Calculations on rock-salt LiCl (space group Fm-3m) with HSE06@PBE yield a calculated smallest direct gap of 7.881 eV. In the lab, it shows an optical gap of 8.6 eV (lowest absorption peak).